[r²SCAN+rVV10] rhombohedral rubidium promethium telluride RbPmTe2 (space group R-3m, #166) (remark: 4f levels left out): hull distance = 0.0 meV atom⁻¹, D_calc = 5.25 g cm⁻³, formation energy E_f calculated with spin–orbit coupling (SOC) = -1.658 eV per atom
[r²SCAN] ScNiSi3 (space group Cmmm): plasma frequency = 4.2 eV, ⟨v_F²⟩^(1/2) = 0.65 ×10⁶ m/s, Allen–Dynes logarithmically averaged phonon energy = 22 meV, ħω̄_2 = 26 meV, electron-phonon coupling constant λ times mean square phonon energy = 280 meV², median phonon energy weighted by α²F(ω)/ω = 21 meV
[r²SCAN] rhombohedral magnesium molybdenum nitride MgMoN2 (space group R3m, #160): ΔH_f = -1.03 eV per atom
[r²SCAN+rVV10] orthorhombic tin ditelluride (SnTe2) (space group Pbca, #61): density of states at the Fermi level with spin-orbit coupling = 0.23 per eV per atom
[PBEsol+DMFT at 600 K with a fixed double counting] hexagonal BMn3Nb3Si2 (space group P-62m, #189), double counting: fixed, bands: pbesol, kelvin: 600: proportion of states on the magnetic ions at the poorer edge of the DMFT band gap, defined as 0 if the gap is absent or set by a broad band = 0.00 %
[HSEsol] cubic francium scandium indium chloride Fr2ScInCl6 (space group Fm-3m, #225): ΔH_f = -1.99 eV per atom
[r²SCAN] orthorhombic calcium palladium arsenide CaPd3As (space group Imma, #74): Fermi-level density of states = 0.30 per eV per atom
[r²SCAN] orthorhombic Ca-Pd-Zn compound CaPdZn (space group Pnma, #62): Pd NQCC (absolute value) = 79.6 MHz, highest ν_NQR(Pd) = 22.3 MHz, V_zz(Zn) = 2.66 ×10²¹ V/m², asymmetry parameter of the electric field gradient at Zn = 0.58, Zn NQCC (absolute value) = 7.84 MHz, highest ν_NQR(Zn) = 2.22 MHz
[PET-MAD-S 1.6 (machine-learned potential)] hcp metallic silver (space group P6_3/mmc, #194): elastic stiffness constant C44 = 24.42 GPa, Poisson's ratio (Hill) = 0.334, speed of sound (longitudinal, polycrystalline) = 3.463 km/s, v_t (polycrystal) = 1.730 km/s, Debye characteristic temperature from elastic data = 222.8 K; vs experiment: Ag (Fm-3m): Poisson's ratio 0.38 (bulk), longitudinal speed of sound 3640 m/s, transverse speed of sound 1.59 km/s (polycrystal, 293 K), Debye temperature 225 K (compiled low-temperature limit)
[GGA-PBEsol] monoclinic rubidium gold silver sulfide Rb2AuAgS2 (space group C2/m, #12) (remark: doubtful): harmonic mean of the directional hole effective masses = 0.426 m₀
[PET-OMat-S (machine-learned potential)] hexagonal potassium manganese telluride K6MnTe4 (space group P6_3mc, #186), Mn(Te)^{0} (7-fold site), 44 atoms per supercell, pure elements as reference: E_form = 5.41 eV
[r²SCAN] tetragonal BFeLaN (space group P4/nmm, #129): V_zz(B) = -1.58 ×10²¹ V/m², asymmetry parameter of the electric field gradient at B = 0.00, B NQCC (absolute value) = 1.55 MHz, highest ν_NQR(B) = 0.775 MHz, V_zz(N) = -0.34 ×10²¹ V/m², asymmetry parameter of the electric field gradient at N = 0.00